First-principles data

crystal, space group, system, functional, result, experiment
rhombohedral Sb, -, "+2% (0001) biaxial strain, out-of-plane dimension fixed", PBEsol, "isotropically averaged Drude plasma energy 2.591 eV; ħω_p,ab 2.822 eV; unscreened plasma frequency along c 2.053 eV; ρ_0λ averaged over transport directions 67.64 10⁻¹⁶ Ω m²; ρ_0λ within the basal plane 59.77 10⁻¹⁶ Ω m²; (ρλ)_c 91.82 10⁻¹⁶ Ω m²", -
NaBF4, Pnma, -, r2SCAN, ρ 2.72 g cm⁻³; decomposition energy (negative if stable) 12 meV/atom; cohesive energy of the solid 4.96 eV/atom, "NaBF4 (phase not stated): density = 2.47 g/cm³ (298 K, orthorhombic crystals)"
calcite-type ScBO3, R-3c, -, r2SCAN, total magnetic moment per atom 0.00 μB per atom, -
InAuPdSn, P3m1, -, SevenNet-l3i5 (machine-learned potential), volume 22.1 Å³/atom, -
In2AlAs2Sb, I-4m2, -, PBEsol0, theoretical minimum direct band gap 1.147 eV, -
Pd3H4, P-43m, -, the RPA on formation and cohesion (on PBE's orbitals), RPA energy of formation ΔE_f 0.12 eV/atom; E_coh (RPA) 2.74 eV/atom, -
Li2FeO3, C2, transition: Néel, "r2SCAN+U fit to orders, Monte Carlo", antiferromagnetic ordering temperature T_N by total-energy mapping 40 K, -
marcasite FeS2, Pnnm, -, GLLB-SC, direction-averaged hole mass m_h (harmonic mean) 0.721 mₑ, -
FeCrO4, Cmcm, -, r2SCAN, largest site-resolved magnetic moment 3.69 Bohr magnetons; J_s 0.66 T, -
Cs2PoBr6, Fm-3m, -, the RPA on the volume (on PBEsol's orbitals), RPA equilibrium volume 36.64 Å³/atom, volume = 36.87 Å³/atom (diffraction)
CsCrCl4, C2/c, -, PBE, largest site-resolved magnetic moment 2.62 Bohr magnetons; J_s 0.17 T; magnetic energy difference ΔE = E_other − E_FM (lowest-energy other order) 0.0 meV per magnetic atom, -
CrVF5, C2/c, -, r2SCAN+U, ρ 3.59 g cm⁻³, -